{"compound": "tetragonal Cu₆Pt₄Ni₄Sb₅", "space_group": "I-4, tetragonal", "method": "DFT-r2SCAN", "K_0 [GPa]": 126}
{"compound": "LiSr3NbO6", "space_group": "R-3c", "method": "DFT-r2SCAN", "convex hull distance ΔE_hull [meV atom⁻¹]": 0.0, "crystal binding energy relative to isolated atoms [eV atom⁻¹]": 5.78, "D_calc [g/cm^3]": 4.92}
{"compound": "tetragonal CdMgRb₂As₂", "space_group": "P-4m2, tetragonal", "method": "r2SCAN+rVV10", "convex hull distance ΔE_hull [meV atom⁻¹]": 0.0, "crystal binding energy relative to isolated atoms [eV atom⁻¹]": 2.52, "D_calc [g/cm^3]": 4.46}
{"compound": "hexagonal Hf₂Se", "space_group": "P6₃/mmc, hexagonal", "method": "DFT-r2SCAN", "product of resistivity and electron mean free path along the c direction [10⁻¹⁶ Ω m²]": 56.84}
{"compound": "triclinic C₁₇H₁₃NO", "space_group": "P-1, triclinic", "method": "r2SCAN+rVV10", "formation energy [eV atom⁻¹]": -0.07}
{"compound": "YMnGeO5", "space_group": "P-1", "system": "at 300 K", "method": "r2SCAN+U", "κ_L along a [W/(m K)]": 3.5, "LTC along the b-axis [W/(m K)]": 4.3, "κ_lat (c axis) [W/(m K)]": 3.9}
{"compound": "rhombohedral NiFe₂MgSc₄", "space_group": "R3m, rhombohedral", "method": "DFT-r2SCAN", "formation energy [eV atom⁻¹]": -0.08}
{"compound": "monoclinic CuNbTe₂", "space_group": "P2₁/m, monoclinic", "method": "DFT-r2SCAN", "cell length a [Å]": 6.781, "b [Å]": 3.853, "lattice parameter c [Å]": 7.310, "D_calc [g/cm^3]": 7.539, "mean nearest-neighbor separation [Å]": 2.627, "angle β between the conventional lattice vectors a and c [degrees]": 108.3}
{"compound": "rhombohedral CsTlSe₂O₈", "space_group": "R-3, rhombohedral", "method": "r2SCAN shifted to the HSE06 gap", "ordinary refractive index at 589 nm": 1.79, "n_c(589 nm)": 1.80}
{"compound": "triclinic Rh₇Ru₂Ni₂", "space_group": "P-1, triclinic", "method": "DFT-r2SCAN", "formation energy [eV atom⁻¹]": 0.04}
{"compound": "V7Mo2", "space_group": "C2/m", "method": "DFT-r2SCAN", "volume [Å³ per atom]": 13.8}
{"compound": "Sc2Ir5GaB2", "space_group": "P4/mbm", "method": "DFT-r2SCAN", "R at λ = 450 nm [%]": 48, "R at λ = 550 nm [%]": 49, "R at λ = 633 nm [%]": 49, "R at λ = 650 nm [%]": 49}
{"compound": "monoclinic V₂Ti₂O₇", "space_group": "C2/m, monoclinic", "method": "r2SCAN+U", "maximum atomic magnetic moment μ_max [μ_B]": 1.53, "magnetisation μ_0M [T]": 0.00, "magnetic energy difference ΔE = E_other − E_FM (lowest-energy other order) [meV per magnetic atom]": -3}
{"compound": "BaPdIn", "space_group": "C2/m", "method": "DFT-r2SCAN", "imaginary part of the interband dielectric function at 0.5 eV": 40, "imaginary part of the interband dielectric function at 0.75 eV": 35, "imaginary part of the interband dielectric function at 1 eV": 32, "imaginary part of the interband dielectric function at 1.25 eV": 26, "imaginary part of the interband dielectric function at 1.5 eV": 20, "imaginary part of the interband dielectric function at 2 eV": 11}
{"compound": "As2Se3", "space_group": "P-1", "system": "Se on As's site, site 2i at 0.39 0.69 0.67", "method": "r2SCAN+rVV10 with HSE06 band edges", "no. of unpaired electrons for defect charge +1": 0.00, "no. of unpaired electrons for defect charge 0": 1, "no. of unpaired electrons for defect charge -1": 0.00}
{"compound": "monoclinic MoCaBaF₇", "space_group": "P2₁/c, monoclinic", "method": "r2SCAN+U", "magnetic moment per atom [μB/atom]": 0.30}
{"compound": "tetragonal Fe₂ZnCuS₄", "space_group": "I-42m, tetragonal", "method": "DFT-r2SCAN", "magnetic moment per atom [μB/atom]": 0.00}
{"compound": "tetragonal MnK₂I₅", "space_group": "I4mm, tetragonal", "method": "DFT-r2SCAN", "magnetic Curie temperature [K]": 144, "mean-field transition temperature T_MF [K]": 185, "Curie–Weiss temperature [K]": 185, "energy span of the magnon dispersion [meV]": 46, "spin-wave stiffness coefficient [meV Å²]": 231, "exchange stiffness constant [pJ/m]": 1.1}
{"compound": "PbCl2-type CaF₂", "method": "DFT-PBEsol", "volume [Å³ per atom]": 12.2, "measured": "CaF2 (Fm-3m): volume 13.58 Å³/atom (diffraction)"}
{"compound": "triclinic CrMgP₂O₇", "space_group": "P-1, triclinic", "method": "r2SCAN+U", "mean-field transition temperature T_MF [K]": 19, "Curie–Weiss temperature [K]": -7.6}
{"compound": "tetragonal PtNiCaSi₂", "space_group": "I-4m2, tetragonal", "method": "DFT-r2SCAN", "electric field gradient V_zz at Ca [×10²¹ V/m²]": -0.72, "quadrupole asymmetry parameter for calcium": 0.00, "magnitude of the Ca quadrupole coupling constant [MHz]": 0.710, "max. NQR freq. (Ca) [MHz]": 0.152, "electric field gradient V_zz at Ni [×10²¹ V/m²]": 0.48, "quadrupole asymmetry parameter for nickel": 0.00}
{"compound": "tetragonal U₃Si", "method": "DFT-HSE06", "DOS within ~0.2 eV of E_F [states/eV per atom]": 1.009, "total energy with respect to the Pm-3m structure [meV atom⁻¹]": -48.23}
{"compound": "orthorhombic IrCoMnNb", "space_group": "Pmmm, orthorhombic", "method": "DFT-r2SCAN", "worst-axis ρ_0λ [×10⁻¹⁶ Ω m²]": 17.8, "spin polarization of the current [%]": 48}
{"compound": "orthorhombic InSbP₄O₁₄", "space_group": "Pna2₁, orthorhombic", "method": "DFT-r2SCAN", "K_0 [GPa]": 64}
{"compound": "trigonal Os₂Ru₃Ba₆CsO₁₈", "space_group": "P-3m1, trigonal", "system": "face: (0 0 1)", "method": "DFT-PBEsol", "fraction of the Wulff shape covered by the predominant {hkl} family [%]": 58, "elongation of the crystal's equilibrium form": 1, "area fraction of {001} facets in the Wulff shape [%]": 58}
{"compound": "m-HfO₂", "system": "Ca_Hf-W_Hf complex", "method": "DFT-HSE06", "magnetic moment (q = 0) [μ_B]": 0, "magnetic moment (q = -1) [μ_B]": 1, "magnetic moment (q = -2) [μ_B]": 2, "magnetic moment (q = -3) [μ_B]": 3}
{"compound": "melt-quenched amorphous InGaZnO (atomic ratio In:Ga:Zn:O = 14.3:14.3:14.3:57.1)", "system": "Pt_i", "method": "DFT-HSE06", "remark": "this method failed its lab check; a learned potential made the glass", "CTL standard deviation across sites, (+3/+2), relative to E_VBM [eV]": 0.22, "CTL standard deviation across sites, (+1/0), relative to E_VBM [eV]": 0.29, "CTL standard deviation across sites, (+2/0), relative to E_VBM [eV]": 0.27}
{"compound": "orthorhombic K₄Sb₃", "space_group": "Cmcm, orthorhombic", "method": "r2SCAN+rVV10", "average Bader volume of K [Å^3]": 25.2, "average Bader volume of Sb [Å^3]": 58.1}
{"compound": "cubic Ru₄SrP₁₂", "space_group": "Im-3, cubic", "method": "DFT-r2SCAN", "G-modulus [GPa]": 101, "elastic modulus (E) [GPa]": 253, "Poisson's ratio ν": 0.25, "D_calc [g/cm^3]": 5.42, "bulk modulus B [GPa]": 166, "universal anisotropy index A^U": 0.04}
{"compound": "orthorhombic VCa₂SbO₆", "space_group": "Cmc2₁, orthorhombic", "method": "DFT-r2SCAN", "calculated energy band gap [eV]": 2.99}
{"compound": "orthorhombic Cr₂ScS₄", "space_group": "Imma, orthorhombic", "method": "r2SCAN + SOC", "magnetic polarization J (spin only) [T]": 0.63}
{"compound": "δ-WN", "space_group": "P-6m2", "system": "F substituting for N, 25% F", "method": "DFT-HSE06", "DOS within ~0.4 eV of E_F [states/eV per atom]": 0.318}